Simulation summary

BaMo$_{0.5}$Sn$_{0.5}$(PO$_4$)$_2$ (P$\bar{1}$, #2), random mixed crystal
functional: r2SCAN+U
mean nearest-neighbor Mo–O bond distance: 2.03 Å
mean nearest-neighbor Sn–O bond distance: 2.04 Å

TmZn (Pm-3m)
functional: OFR2
elastic modulus C$_{33}$: 110 GPa
elastic modulus C$_{44}$: 54.3 GPa
elastic modulus C$_{66}$: 54.3 GPa
measured: C44 = 52.2 GPa (300 K)

Na$_3$Sr$_2$YbBi$_3$ (Amm2, #38)
functional: r2SCAN+rVV10
Yb 5d orbital occupancy per atom: 1.4
Yb 4f orbital occupancy per atom: 13.9
Bi 6s orbital occupancy per atom: 1.7
Bi 6s-band center vs. E$_F$ (occupied states): -11.04 eV
Bi 6p orbital occupancy per atom: 4.6

TmMn$_4$Al$_8$ (I4/mmm, #139)
functional: r²SCAN
Fermi-level density of states: 0.28 per eV per atom

Co$_3$Ni (R$\bar{3}$m, #166)
functional: r²SCAN
remark: doubtful: it includes the strain energy of another functional's geometry
formation energy: 0.0 eV per atom

Cs2Pu2Cl7 (Cmmm)
functional: r2SCAN+U
Cs 5p orbital occupancy per atom: 6.0
Cs 5p-band center vs. E$_F$ (occupied states): -10.04 eV
Pu 6d orbital occupancy per atom: 1.2
Pu 5f orbital occupancy per atom: 5.6
Pu 5f-band center vs. E$_F$ (occupied states): -1.39 eV
Cl 3p orbital occupancy per atom: 5.5

Rb$_2$K$_2$RhO$_4$ (C2/m, #12)
functional: r²SCAN
mean-field ordering temperature: 5.6 K
Weiss temperature: -4.4 K

C13H11N3OS (P-1)
functional: r2SCAN+rVV10
N 2p orbital occupancy per atom: 3.1
occupied N 2p band centre relative to the VBM: -5.81 eV
S 3p orbital occupancy per atom: 4.4
occupied S 3p band centre relative to the VBM: -1.62 eV